{"formula": "monoclinic Na3CrH6", "sg": "C2/m, monoclinic", "case": "(001) in-plane biaxial strain of -1%", "xc": "hybrid DFT (HSE06)", "lattice parameter along the a axis [Å]": 9.249, "b-axis length [Å]": 5.356, "c [Å]": 5.429, "ρ [g cm⁻³]": 1.891, "average nearest-neighbor distance ⟨d_NN⟩ [Å]": 1.885, "shortest Na–neighbor distance in the first coordination shell [Å]": 2.180}
{"formula": "zircon-type GdVO4", "case": "-0.8% uniaxial strain parallel to [001]", "observed": "unstrained GdVO4 (I41/amd): a = 7.199, c = 6.335 Å (powder), density 5.47 g/cm³ (single crystal)", "xc": "DFT-PBEsol", "lattice parameter along the a axis [Å]": 7.208, "c [Å]": 6.250, "ρ [g cm⁻³]": 5.568, "average nearest-neighbor distance ⟨d_NN⟩ [Å]": 1.813, "shortest Gd–neighbor distance in the first coordination shell [Å]": 2.332, "d_max from Gd to its first coordination shell [Å]": 2.429}
{"formula": "trigonal K4SeSO6", "sg": "P3m1, trigonal", "xc": "DFT (r2SCAN)", "lattice parameter along the a axis [Å]": 6.047, "c [Å]": 6.971, "ρ [g cm⁻³]": 2.734, "average nearest-neighbor distance ⟨d_NN⟩ [Å]": 2.023, "K–neighbour distance averaged over the 6 closest atoms [Å]": 2.870}
{"formula": "cubic RbBi2", "sg": "Fd-3m, cubic", "observed": "a = 9.586 Å (cubic MgCu2-type Laves phase, time-of-flight neutron powder diffraction)", "xc": "LAK", "lattice parameter along the a axis [Å]": 9.837}
{"formula": "tetragonal ZnMn2O4", "sg": "I4_1/amd, tetragonal", "observed": "a = 8.087 Å (tetragonally distorted spinel, 298 K, face-centred pseudo-cubic cell)", "xc": "B3LYP", "lattice parameter along the a axis [Å]": 5.743, "c [Å]": 9.434}
{"formula": "tetragonal Au2InSn2Sb", "sg": "P-4m2, tetragonal", "xc": "DFT (r2SCAN)", "lattice parameter along the a axis [Å]": 4.756, "c [Å]": 6.705, "ρ [g cm⁻³]": 9.505, "average nearest-neighbor distance ⟨d_NN⟩ [Å]": 2.897}
{"formula": "orthorhombic SiSe2", "sg": "Ibam", "observed": "a = 5.76, b = 6.03, c = 9.76 Å (diffraction, on the paper's own axes)", "xc": "rev-vdW-DF2", "lattice parameter along the a axis [Å]": 5.986, "b-axis length [Å]": 9.437, "c [Å]": 5.898}
{"formula": "cubic K2SCl6", "sg": "Fm-3m, cubic", "case": "substitutional oxygen impurity at the chlorine site (O_Cl), 1/24 substitution", "xc": "DFT (r2SCAN)", "lattice parameter along the a axis [Å]": 9.694, "average distance from the dopant site to its nearest neighbor [Å]": 1.445, "relative change in volume per atom [%]": -1.145}
{"formula": "monoclinic WCl4", "sg": "C2/m, monoclinic", "observed": "a = 11.782, b = 6.475, c = 8.062 Å (single crystal, single-crystal X-ray diffraction, on the paper's own axes)", "xc": "vdW-DF-cx", "lattice parameter along the a axis [Å]": 11.825, "b-axis length [Å]": 6.421, "c [Å]": 8.248, "unit-cell angle β [°]": 131.57}
{"formula": "Mg2HgZn2Se5", "sg": "I-4m2", "case": "at 1 GPa", "xc": "DFT (r2SCAN)", "lattice parameter along the a axis [Å]": 4.119, "c [Å]": 29.44, "ρ [g cm⁻³]": 5.151, "average nearest-neighbor distance ⟨d_NN⟩ [Å]": 2.505, "shortest Hg–neighbor distance in the first coordination shell [Å]": 2.645, "d_max from Hg to its first coordination shell [Å]": 2.645}
{"formula": "orthorhombic Mg5Zn", "sg": "Amm2, orthorhombic", "case": "(100) in-plane biaxial strain of +1%", "xc": "DFT (r2SCAN)", "lattice parameter along the a axis [Å]": 4.942, "b-axis length [Å]": 3.201, "c [Å]": 16.02, "ρ [g cm⁻³]": 2.449, "average nearest-neighbor distance ⟨d_NN⟩ [Å]": 3.025, "shortest Mg–neighbor distance in the first coordination shell [Å]": 2.990}
{"formula": "orthorhombic Cd2Zn3S3Se2", "sg": "Imm2, orthorhombic", "case": "(010) in-plane biaxial strain of +1%", "xc": "DFT (r2SCAN)", "lattice parameter along the a axis [Å]": 4.037, "b-axis length [Å]": 3.983, "c [Å]": 28.99, "ρ [g cm⁻³]": 4.810, "average nearest-neighbor distance ⟨d_NN⟩ [Å]": 2.433, "shortest S–neighbor distance in the first coordination shell [Å]": 2.368}
{"formula": "C16H6N4O4", "sg": "P21", "case": "at 4.5 GPa", "xc": "r²SCAN+D3(BJ)", "lattice parameter along the a axis [Å]": 3.403, "b-axis length [Å]": 8.261, "c [Å]": 19.16, "ρ [g cm⁻³]": 1.971, "average nearest-neighbor distance ⟨d_NN⟩ [Å]": 1.201, "shortest O–neighbor distance in the first coordination shell [Å]": 1.220}
{"formula": "CaCl2-type CaBr2", "sg": "Pnnm, orthorhombic", "observed": "a = 6.584, b = 6.871, c = 4.342 Å (diffraction, on the paper's own axes)", "xc": "HSE06+D3", "lattice parameter along the a axis [Å]": 6.408, "b-axis length [Å]": 6.864, "c [Å]": 4.280}
{"formula": "trigonal CsZnInCl6", "sg": "P312, trigonal", "xc": "DFT-PBEsol", "lattice parameter along the a axis [Å]": 6.450, "c [Å]": 7.766}
{"formula": "orthorhombic Ge2N2O", "sg": "Cmc2_1, orthorhombic", "case": "substitutional platinum impurity at the germanium site (Pt_Ge), 1/12 substitution", "xc": "DFT (r2SCAN)", "lattice parameter along the a axis [Å]": 9.406, "b-axis length [Å]": 5.795, "c [Å]": 5.115, "average bond length at the dopant site (4 nearest neighbors) [Å]": 1.977, "relative change in volume per atom [%]": 0.837}